Simulation summary

1. AlB2-type ytterbium disilicide (YbSi2): DFT (r2SCAN) convex hull distance ΔE_hull 28 meV per atom, atomization energy per atom 4.32 eV atom⁻¹, DOS at the Fermi level 0.41 per eV per atom, band-structure Sommerfeld coefficient γ_band 2.91 mJ/(mol K²), volumetric mass density 6.95 g cm⁻³, formation energy with SOC -0.538 eV atom⁻¹ [experiment: density = 7.54 g/cm³ (hexagonal)]
2. WCo2Pt intermetallic (I-4m2, tetragonal): DFT (r2SCAN) convex hull distance ΔE_hull 77 meV per atom, atomization energy per atom 5.83 eV atom⁻¹, DOS at the Fermi level 0.53 per eV per atom, band-structure Sommerfeld coefficient γ_band 4.96 mJ/(mol K²), volumetric mass density 15.84 g cm⁻³, formation energy with SOC -0.050 eV atom⁻¹
3. tantalum titanium carbide (Ta3TiC4), (11-20) thin film, about 8 Å thick ({110} on the underlying cubic axes): PBEsol+DMFT Sommerfeld coefficient 6.592 mJ/(mol K²)
4. rubidium thallium zirconium iodide (RbTl2ZrI8) (P-1, triclinic): r²SCAN+rVV10 convex hull distance ΔE_hull 30 meV per atom, atomization energy per atom 2.91 eV atom⁻¹, DOS at the Fermi level 0.04 per eV per atom, band-structure Sommerfeld coefficient γ_band 1.2 mJ/(mol K²), volumetric mass density 5.54 g cm⁻³, formation energy with SOC -0.939 eV atom⁻¹
5. chromium cobalt aluminum germanide (Cr4Co8Al3Ge) (R-3m, rhombohedral): DFT (r2SCAN) convex hull distance ΔE_hull 50 meV per atom, atomization energy per atom 4.33 eV atom⁻¹, DOS at the Fermi level 0.46 per eV per atom, band-structure Sommerfeld coefficient γ_band 17.4 mJ/(mol K²), volumetric mass density 7.59 g cm⁻³
6. ScRu3Sn2 intermetallic (P-3m1, trigonal): DFT (r2SCAN) convex hull distance ΔE_hull 0.0 meV per atom, atomization energy per atom 5.35 eV atom⁻¹, DOS at the Fermi level 0.29 per eV per atom, band-structure Sommerfeld coefficient γ_band 4.08 mJ/(mol K²), volumetric mass density 9.97 g cm⁻³, formation energy with SOC -0.441 eV atom⁻¹
7. amorphous Ni64Zr19Ti17: DFT (r2SCAN) (remark: a learned potential made the glass; some cells are partly ordered) DOS at the Fermi level 0.76 per eV per atom, bare Sommerfeld coefficient 2.2 ×10⁻⁴ k_B/K per atom
8. scandium nickel silicide (ScNi2Si2) (I4/mmm, tetragonal): PBEsol+DMFT Sommerfeld coefficient 8.865 mJ/(mol K²)
9. ZrNi8 (I4/mmm): DFT (r2SCAN) convex hull distance ΔE_hull 77 meV per atom, atomization energy per atom 4.89 eV atom⁻¹, DOS at the Fermi level 0.96 per eV per atom, band-structure Sommerfeld coefficient γ_band 20.34 mJ/(mol K²), volumetric mass density 8.95 g cm⁻³
10. NiAg2In3 intermetallic (P3m1, trigonal): PBEsol+DMFT Sommerfeld coefficient 7.842 mJ/(mol K²)
11. TiZnGa intermetallic (P-6m2, hexagonal): PBEsol+DMFT Sommerfeld coefficient 3.534 mJ/(mol K²)
12. yttrium aluminum nitride (YAl2N3) (Cmc21, orthorhombic): DFT (r2SCAN) vibrational entropy at 50 K 4.2 J/(mol K), vibrational entropy at 100 K 16.8 J/(mol K), vibrational entropy at 200 K 51.6 J/(mol K), vibrational entropy at 298 K 86.4 J/(mol K), vibrational entropy at 600 K 169.8 J/(mol K), vibrational entropy at 1000 K 241.2 J/(mol K)
13. barium bismuth oxide (Ba10Bi4O3) (I4/mmm, tetragonal): r²SCAN+rVV10 convex hull distance ΔE_hull 20 meV per atom, atomization energy per atom 4.15 eV atom⁻¹, DOS at the Fermi level 0.44 per eV per atom, band-structure Sommerfeld coefficient γ_band 17.7 mJ/(mol K²), volumetric mass density 6.52 g cm⁻³, formation energy with SOC -1.724 eV atom⁻¹
14. Ba2BiVO6 (Cmc21): DFT (r2SCAN) Cv (T = 50 K) 63 J/(mol K), Cv (T = 100 K) 115 J/(mol K), Cv (T = 200 K) 173 J/(mol K), Cv (T = 298 K) 202 J/(mol K), Cv (T = 600 K) 234 J/(mol K), Cv (T = 1000 K) 243 J/(mol K)
15. lutetium iridium oxide (LuIrO4) (Pnnm, orthorhombic): PET-OMat, harmonic, at constant volume, on a structure that the potential relaxed and DFT didn't MLIP harmonic C_V(298 K) 116.4 J/(mol K)
16. NbAu4 intermetallic (I4/m, tetragonal): PBEsol+DMFT Sommerfeld coefficient 15.115 mJ/(mol K²)
17. Y3Ni4Ga4 intermetallic (Immm, orthorhombic): DFT (r2SCAN) convex hull distance ΔE_hull 44 meV per atom, atomization energy per atom 4.45 eV atom⁻¹, DOS at the Fermi level 0.60 per eV per atom, band-structure Sommerfeld coefficient γ_band 15.4 mJ/(mol K²), volumetric mass density 6.73 g cm⁻³
18. CuGeAsSe (R3m, rhombohedral): r²SCAN, harmonic, at constant volume harmonic heat capacity C_V at 298 K (r2SCAN) 94.0 J/(mol K)
19. titanium nickel germanide (TiNiGe) (Pnma, orthorhombic): DFT (PBEsol) lowest ω_opt(Γ) (< 0 if imaginary) 111.4 cm^-1, average linear CTE at 300 K 9.011 10⁻⁶/K, Grüneisen constant γ at 300 K 1.683, molar heat capacity at constant pressure and 300 K 68.91 J/(mol K), third-law entropy at 298.15 K 79.71 J/(mol K)
20. cadmium diphosphide (CdP2) (Pna21, orthorhombic): DFT (r2SCAN) average atomic volume at 300 K 23.59 A^3/atom, mass density at 300 K 4.09 g cm⁻³, bulk modulus without zero-point or thermal effects 62 GPa, B(0 K) 61 GPa, B(300 K) 60 GPa, constant-pressure heat capacity at 300 K 66.0 J/(mol K) [experiment: volume = 23.07 Å³/atom (diffraction), density = 4.19 g/cm³ (α, single crystal, directly measured density); CdP2 (P43212): heat capacity = 68.19 J/(mol K) (300 K)]
21. Mg5P2Te2 (P-3m1, trigonal): PET-MAD, harmonic, on a structure that the potential relaxed and DFT didn't upper-to-lower edge frequency ratio of the lowest phonon band gap (machine-learning potential, 1 if no gap) 1, zero-point energy from a machine-learned potential 36.5 meV per atom, vibrational entropy at 298 K from a machine-learning potential 272.7 J/(mol K)
22. Cr2Rh3Cu (P4/mmm): DFT (r2SCAN) atomization energy per atom 4.62 eV atom⁻¹, DOS at the Fermi level 0.89 per eV per atom, band-structure Sommerfeld coefficient γ_band 12.54 mJ/(mol K²), volumetric mass density 9.94 g cm⁻³
23. Pt2Nb2S6TeSe (Cm, monoclinic): PBEsol+DMFT Sommerfeld coefficient 10.69 mJ/(mol K²)
24. scandium nickel germanide (Sc2Ni2Ge) (C2/c, monoclinic): DFT (r2SCAN) convex hull distance ΔE_hull 45 meV per atom, atomization energy per atom 4.91 eV atom⁻¹, DOS at the Fermi level 0.59 per eV per atom, band-structure Sommerfeld coefficient γ_band 6.95 mJ/(mol K²), volumetric mass density 5.96 g cm⁻³